{"formula": "Gd3CmZr4O14", "sg": "R-3m, No. 166", "xc": "r2SCAN meta-GGA", "on-site magnetic moment m_Gd [μB]": 6.86, "magnetic moment per Cm site [μB]": -6.40}
{"formula": "ScZr3Zn8", "sg": "R3m, No. 160", "xc": "r2SCAN meta-GGA", "on-site magnetic moment m_Sc [μB]": 0.50}
{"formula": "Ag2Zn2F7", "sg": "P-1, No. 2", "xc": "r2SCAN meta-GGA", "on-site magnetic moment m_Ag [μB]": 0.31}
{"formula": "AcCoRuO6", "sg": "P312, No. 149", "xc": "r²SCAN+U", "on-site magnetic moment m_Co [μB]": -0.09, "on-site magnetic moment m_Ru [μB]": 1.15, "on-site magnetic moment m_O [μB]": 0.07}
{"formula": "CuMg6ZnO8", "sg": "P4/mmm, No. 123", "xc": "r2SCAN meta-GGA", "on-site magnetic moment m_Cu [μB]": 0.65}
{"formula": "Cs2CrSe3", "sg": "Cmcm", "xc": "r²SCAN+rVV10", "on-site magnetic moment m_Cr [μB]": 2.35}
{"formula": "FeNi6Au", "sg": "P4/mmm, No. 123", "xc": "r2SCAN meta-GGA", "on-site magnetic moment m_Fe [μB]": 3.13, "on-site magnetic moment m_Au [μB]": 0.04}
{"formula": "quadruple perovskite CaCu3Mn4O12", "xc": "r²SCAN+U", "on-site magnetic moment m_Cu [μB]": -0.63, "on-site magnetic moment m_Mn [μB]": 2.58, "on-site magnetic moment m_O [μB]": -0.07}
{"formula": "Ni2Pd4Zn", "sg": "C2/m, No. 12", "xc": "r2SCAN meta-GGA", "on-site magnetic moment m_Ni [μB]": 0.94}
{"formula": "CuB2C8N8", "sg": "C2/m", "xc": "r²SCAN+rVV10", "on-site magnetic moment m_Cu [μB]": 0.75}
{"formula": "Mn3FeIr4", "sg": "Pmmm, No. 47", "xc": "r2SCAN meta-GGA", "on-site magnetic moment m_Fe [μB]": 3.15}
{"formula": "YNi4Pt", "sg": "F-43m, No. 216", "xc": "r2SCAN meta-GGA", "on-site magnetic moment m_Y [μB]": -0.08, "on-site magnetic moment m_Ni [μB]": 0.56, "on-site magnetic moment m_Pt [μB]": 0.18}
{"formula": "V5NiPt4", "sg": "P4/mmm, No. 123", "xc": "r2SCAN meta-GGA", "on-site magnetic moment m_Ni [μB]": 0.36}
{"formula": "BiCrBr6", "sg": "C2", "xc": "r²SCAN+U+rVV10", "on-site magnetic moment m_Cr [μB]": 2.90}
{"formula": "Li5UO6", "sg": "C2/m, No. 12", "xc": "r2SCAN meta-GGA", "on-site magnetic moment m_U [μB]": 0.05}
{"formula": "LaNi4Ag", "sg": "F-43m, No. 216", "xc": "r2SCAN meta-GGA", "on-site magnetic moment m_La [μB]": -0.07, "on-site magnetic moment m_Ni [μB]": 0.44}
{"formula": "Cs2Fe(SO4)2·6H2O", "sg": "P21/c", "xc": "r²SCAN+U", "on-site magnetic moment m_Fe [μB]": 3.50}
{"formula": "Rb2NpO2Cl4", "sg": "C2/m", "xc": "r²SCAN+U", "on-site magnetic moment m_Np [μB]": 0.81, "on-site magnetic moment m_O [μB]": -0.04}
{"formula": "Tl2W3MoO12", "sg": "C2/m, No. 12", "xc": "r²SCAN+U", "on-site magnetic moment m_Mo [μB]": 1.07}
{"formula": "YZn", "sg": "Cmcm, No. 63", "xc": "r2SCAN meta-GGA", "on-site magnetic moment m_Y [μB]": 0.14}
{"formula": "MnPdZnGa", "sg": "F-43m, No. 216", "xc": "r2SCAN meta-GGA", "on-site magnetic moment m_Mn [μB]": 3.89, "on-site magnetic moment m_Pd [μB]": 0.12, "on-site magnetic moment m_Ga [μB]": -0.06}
{"formula": "U3Ni3Sb4", "sg": "I-43d, No. 220", "xc": "r2SCAN meta-GGA", "on-site magnetic moment m_Ni [μB]": -0.22, "on-site magnetic moment m_Sb [μB]": -0.05}
{"formula": "FeTi4(PO4)6", "sg": "P-1", "xc": "r²SCAN+U", "on-site magnetic moment m_Fe [μB]": 3.56}
{"formula": "Y4Zr", "sg": "I4/m, No. 87", "xc": "r2SCAN meta-GGA", "on-site magnetic moment m_Zr [μB]": -0.20}
{"formula": "LiPbMnCl6", "sg": "P-31c", "xc": "r²SCAN+U", "on-site magnetic moment m_Pb [μB]": -0.03, "on-site magnetic moment m_Mn [μB]": 4.07, "on-site magnetic moment m_Cl [μB]": -0.05}
{"formula": "Ti2CrNiIr2Ga2", "sg": "P-4m2, No. 115", "xc": "r2SCAN meta-GGA", "on-site magnetic moment m_Ti [μB]": -0.28, "on-site magnetic moment m_Cr [μB]": 2.32, "on-site magnetic moment m_Ni [μB]": -0.60, "on-site magnetic moment m_Ga [μB]": -0.04}
{"formula": "Hf2V3Cr", "sg": "R-3m, No. 166", "xc": "r2SCAN meta-GGA", "on-site magnetic moment m_Hf [μB]": 0.15, "on-site magnetic moment m_V [μB]": 1.01, "on-site magnetic moment m_Cr [μB]": -2.20}
{"formula": "Na2VF6", "sg": "C2/m, No. 12", "xc": "r²SCAN+U", "on-site magnetic moment m_V [μB]": 0.79}
{"formula": "AcNpTiO6", "sg": "P312, No. 149", "xc": "r²SCAN+U", "on-site magnetic moment m_Np [μB]": 1.82, "on-site magnetic moment m_O [μB]": -0.03}
{"formula": "VNi14Zn", "sg": "P4/mmm, No. 123", "xc": "r2SCAN meta-GGA", "on-site magnetic moment m_V [μB]": -0.63}
{"formula": "Na2NiFeF7", "sg": "Imma, No. 74", "xc": "r²SCAN+U", "on-site magnetic moment m_Ni [μB]": -1.73, "on-site magnetic moment m_Fe [μB]": 4.08, "measured": "ordered moment = 2.2 μB (weberite, for Ni), ordered moment = 4.93 μB (for Fe, 4.2 K, neutron powder diffraction)"}
{"formula": "MgMn3O7", "sg": "R-3, No. 148", "xc": "r²SCAN+U", "on-site magnetic moment m_Mn [μB]": 2.61}